When Ca3AsIBr2 [P4/mmm] is calculated with r²SCAN, the wavenumber of the lowest-lying optical phonon at the Brillouin zone centre (negative if imaginary) is 16.56 cm⁻¹, the mean clamped-ion dielectric constant is 4.787 and the directionally averaged long-wavelength refractive index is 2.188. When monoclinic ordered TlI0.2Cl0.8 [C2/m] is calculated with r2SCAN+rVV10, the mean Bader charge on thallium atoms is 0.70 e, the mean Bader charge on iodine atoms is -0.57 e and the mean Bader charge on chlorine atoms is -0.73 e. We ran SG4 on tetragonal Ac2ZnO4 [I4/mmm] and found that its calculated band-gap energy is 0.74 eV. When monoclinic PtNiCa2O6 [C2/m] is calculated with r2SCAN+U, the 3d orbital population per Ni atom (occupied states) is 8.1, the nickel 3d band centre (filled states only, Fermi level at zero) is -3.06 eV, the 5d orbital population per Pt atom (occupied states) is 7.2, the platinum 5d band centre (filled states only, Fermi level at zero) is -5.11 eV, the 2p orbital population per O atom (occupied states) is 5.1 and the oxygen 2p band centre (filled states only, Fermi level at zero) is -2.78 eV. When Ti substituting for Sc (site 2 of 2) in Sc2InAl2N5 [I4mm] (1 in 10) is calculated with PBEsol (remark: doubtful), the total spin magnetic moment of the cell is 0.330 Bohr magnetons and the largest atomic spin magnetic moment is 0.117 Bohr magnetons. When orthorhombic AlGa5As4Sb2 [Pmm2] (in the Ga5AlP4Sb2 lattice) is calculated with HSE06, the calculated band-gap energy is 1.06 eV. We ran r2SCAN+rVV10 on Cs2MnAlTe4 [Fddd] and found that its minimum aluminum–tellurium bond distance d_min is 2.62 angstrom, its minimum manganese–tellurium bond distance d_min is 2.65 angstrom and its minimum cesium–tellurium bond distance d_min is 3.96 angstrom. When tetragonal Pd2Co3 [P4/mmm] (in the Co3Ni2 lattice) is calculated with HSE06, the electronic DOS in a window of about ±0.2 eV centered on the Fermi energy is 0.353 states/eV per atom, the spin polarisation in the vicinity of the Fermi level is -38.24 % and the largest atomic spin magnetic moment is 2.214 Bohr magnetons. When cubic BeHg3Te4 [P-43m] is calculated with r2SCAN+rVV10, the phonon contribution to the Helmholtz free energy (T = 50 K) is 21 meV atom⁻¹, the phonon contribution to the Helmholtz free energy (T = 100 K) is 11 meV atom⁻¹, the phonon contribution to the Helmholtz free energy (T = 200 K) is -21 meV atom⁻¹, the phonon contribution to the Helmholtz free energy (T = 298 K) is -64 meV atom⁻¹, the phonon contribution to the Helmholtz free energy (T = 600 K) is -241 meV atom⁻¹ and the phonon contribution to the Helmholtz free energy (T = 1000 K) is -535 meV atom⁻¹. We ran r2SCAN+U+rVV10 on monoclinic Mn2CaCl6 [C2/m] and found that its effective mass of electrons along the crystallographic b axis is 0.80 m₀, its electron effective mass m_e* at 22° to [101] is 4.6 m₀ and its electron effective mass m_e* at 33° to [10−1] is 12 m₀. We ran r2SCAN+rVV10 on monoclinic HfF4·3H2O [P21/c] and found that its elastic modulus c44 is 23.7 GPa, its elastic modulus c55 is 11.7 GPa, its elastic modulus c66 is 10.3 GPa, its elastic modulus c15 is -2.1 GPa, its elastic modulus c25 is -12.3 GPa and its elastic modulus c35 is -14.1 GPa. We ran LDA on tetragonal SnCSi6 [P-42m] and found that its wavenumber of the lowest-lying optical phonon at the Brillouin zone centre (negative if imaginary) is 65.49 cm⁻¹. We ran r²SCAN on the (101) orthorhombic BaKPO4 surface [Pnma] (2 O termination above K) and found that its displacement of surface oxygen atoms away from the middle of the slab is -0.17 angstrom. We ran r2SCAN+rVV10 on Na2CeCl6 [R-3] and found that its density-of-states mass of conduction electrons is 45 m₀, its effective density of states in the conduction band at 300 K is 7.5e+21 cm⁻³, its spacing of the two lowest CBs is 0.17 eV, its hole eff. mass is 5.7 m₀, its valence-band density-of-states effective mass is 14 m₀ and its valence-band effective DOS at 300 K is 1.3e+21 cm⁻³. We ran r²SCAN on a complex of silicon incorporated on the hafnium sublattice and a copper interstitial defect in monoclinic HfO2 (remark: some electrons of Si_Hf(-2) may be the host's own) and found that its complex binding energy for (Si(Hf)–Cu(i))^- formed from Si(Hf)^2- + Cu(i)^+ (isolated defects minus complex) is 2.21 eV. We ran PBEsol on Co2Pt2Cu3 [C2/m] and found that its electronic DOS in a window of about ±0.2 eV centered on the Fermi energy is 0.994 states/eV per atom, its spin polarisation in the vicinity of the Fermi level is -60.35 % and its largest atomic spin magnetic moment is 1.690 Bohr magnetons. When hexagonal GdFrO2 [P63/mmc] is calculated with r²SCAN, the V_zz(O) is 0.152 ×10²¹ V/m², the (V_xx − V_yy)/V_zz at the O site is 0.07, the size of the O NMR quadrupolar coupling C_Q is 0.094 MHz and the O NQR frequency ν_NQR (highest line) is 0.028 MHz. We ran HSE06+D3 on cubic Ga5Yb3O12 [Ia-3d] (remark: the magnetic order is undecided) and found that its max. atomic moment is 0.98 Bohr magnetons, its μ_0M_s is 0.00 T and its energy of the lowest non-ferromagnetic order relative to the ferromagnetic state is 0.0 meV per magnetic atom. We ran r²SCAN on skutterudite Ru4LaAs12 and found that its unscreened Drude plasma frequency ħω_p is 1.62 eV, its lowest plasmon energy is 18.23 eV, its opaque-surface solar absorptance α_sol is 55 %, its T_vis of a 10 nm film is 21 % and its ⟨ε_2^inter⟩ (800–2500 nm) is 6.4. We ran r²SCAN on tetragonal Os2DySi2 [I4/mmm] and found that its Dy 5d contribution to N(E_F) in states per eV per Dy atom is 0.55, its Os 5d contribution to N(E_F) in states per eV per Os atom is 0.69 and its Si 3p contribution to N(E_F) in states per eV per Si atom is 0.14. We ran r²SCAN on cubic OsZrNa2O6 [Fm-3m] and found that its 4d orbital population per Zr atom (occupied states) is 1.9, its zirconium 4d band centre (filled states only, Fermi level at zero) is -4.63 eV, its 5d orbital population per Os atom (occupied states) is 5.0, its osmium 5d band centre (filled states only, Fermi level at zero) is -5.70 eV, its 2p orbital population per O atom (occupied states) is 4.9 and its oxygen 2p band centre (filled states only, Fermi level at zero) is -3.93 eV. We ran r2SCAN+rVV10 on rhombohedral ZrBaAs2 [R-3m] and found that its density of states at the Fermi level is 0.13 per eV per atom. As measured, NbLiO3 (R3c) has a volume of 10.55 Å³/atom (diffraction). We ran r2SCAN+D3(BJ) on triclinic NbLiO3 [P-1] and found that its cell volume per atom is 12.1 Å³/atom. When orthorhombic HfAuBa2Se5 [Cmc21] is calculated with r2SCAN+rVV10, the bulk modulus is 43 GPa.